DFT results

Calculations on C26H12Se8 (P-1) with rVV10 (remark: without LO-TO splitting) yield a maximum zone-center phonon frequency (no LO-TO splitting) of 3152 cm^-1.
Calculations on SnSe2 (R-3m) with HSE06+D3(BJ) yield a calculated band gap Eg of 0.98 eV. Experimentally, SnSe2 (P-3m1) has a band gap of 1.2 eV (300 K, optical absorption).